Simulation summary

Formula; Symmetry; Case; Functional; Remark; Result; measured
Ti4TaCo3; P4/mmm, #123; -; r2SCAN; without LO-TO splitting; maximum zone-center phonon frequency (no LO-TO splitting) 321 cm-1; -
CoPdF6; R-3, #148; -; HSE06; -; computed bandgap 2.17 eV; -
ordered Mg0.5Cd0.5Te; P-4m2, #115; light: lamp, lifetime: 1, gap: G0W0, bands: semilocal; AMSET (on r2SCAN's bands); -; "μn in the cell 250.2 cm2/V·s; hole mobility μp in the solar cell 25.2 cm2/V·s"; -
SrAlGeH; P3m1; -; r2SCAN; signs depend on the cell's orientation; "electro-optic tensor element r33 -7.37 pm/V; electro-optic tensor element r51 -0.31 pm/V; electro-optic tensor element r13 -0.13 pm/V; electro-optic tensor element r22 0.12 pm/V"; -
NaGe3P3; Pmc21; on the r2SCAN structure; DD-r2SCANH with spin-orbit coupling; -; computed bandgap 1.95 eV; optical gap 2.06 eV (at an unstated temperature, by diffuse reflectance)
selenium monosulfide; C2, #5; -; r2SCAN+rVV10; without LO-TO splitting; maximum zone-center phonon frequency (no LO-TO splitting) 419 cm-1; -
Cr5SnSe8; Cm, #8; -; r2SCAN; -; D(EF) with spin-orbit interaction 0.22 per eV per atom; -
K2LiNp2S6; C2/m, #12; 237Np Mössbauer spectrum; r2SCAN+rVV10; -; isomeric shift of Np referred to NpAl2 -13 mm/s; -
CaNiSc4O8; R3m, #160; -; HSE06; -; max. abs. magnetic moment per Ni atom (within atomic spheres) 1.71 μ_B; -
Zr3Al2O; P4132; (111) surface, ending in 3 Al over 3 Zr; r2SCAN; -; WF 4.19 eV; -
BaInSn; P-6m2, #187; -; r2SCAN; -; net spin moment 0.00 μB/atom; -
NiCu3Ag2; P-3m1; +2% uniaxial strain along [0001]; HSE06; -; volume 13.9 A^3/atom; -
Cs2RbKClF3; Pm, #6; -; HSE06; -; computed bandgap 6.58 eV; -
FeZrNbO6; P42nm, #102; -; spin-polarised G0W0@r2SCAN; -; energy of the lowest unoccupied d state above the CBM (G0W0 from r2SCAN) 0.00 eV; -
Ba2NiN2; I4/mmm, #139; absolute temperature 300 K; r2SCAN; -; "force from third-order IFCs as % of that from second-order IFCs at classical thermal displacements 21; percent of heat-carrying phonon scattering due to four-phonon processes 9; percent of lattice heat conduction due to interband phonon tunneling 3"; -
GeSb2Se4; -; two-dimensional structure, bilayer, parallel stacking, Se over Ge; HSE06; doubtful: the k-mesh, or the interpolation on it, may be too coarse; WF 5.88 eV; -
Ac2MgVO6; R-3; -; r2SCAN+U; -; "energy above hull (E_hull) 0.0 meV atom⁻¹; theoretical density 8.33 g/cm³; spin-orbit-corrected formation energy per atom -3.356 eV per atom"; -
Ba2LaFe3O8; P4/mmm, #123; native O interstitial; r2SCAN+U; -; "interstitial oxygen binding energy 0.28 eV; ΔV on adding one O atom -3.5 Å³; change in total magnetization of the cell upon insertion of one O atom 0.01 μ_B; magnitude of the relaxation volume of a single O interstitial 3.5 Å³"; -
Y4RhPd3; Pmm2, #25; (001)-oriented surface, Y termination above Pd; r2SCAN; -; WF 3.05 eV; -
InV6Se8; P-1, #2; -; r2SCAN; -; enthalpy of formation -0.95 eV per atom; -
CaCu2Al; R3m, #160; (11-20)-oriented surface, 10.4 Å thick film; r2SCAN; -; WF 3.80 eV; -
calcium heptafluorotantalate; P21/m, #11; -; r2SCAN; -; "G-modulus 26.9 GPa; Young modulus 70.8 GPa; Poisson ratio (ν) 0.32; theoretical density 5.41 g/cm³; bulk modulus 64.7 GPa; Ranganathan–Ostoja-Starzewski anisotropy index 1.7"; -
Nb3SeI3Br3Cl; P3m1, #156; -; r2SCAN+rVV10; -; "computed minimum direct energy gap 0.88 eV; computed SOC-corrected band gap 0.82 eV"; -
Cr3Te2Se2; C2/m, #12; spin-restricted; r2SCAN; -; "cell parameter a 13.65 angstrom; cell length b 3.426 angstrom; c-axis lattice parameter 6.290 angstrom; theoretical density 7.281 g/cm³; ⟨dNN⟩ 2.435 angstrom"; -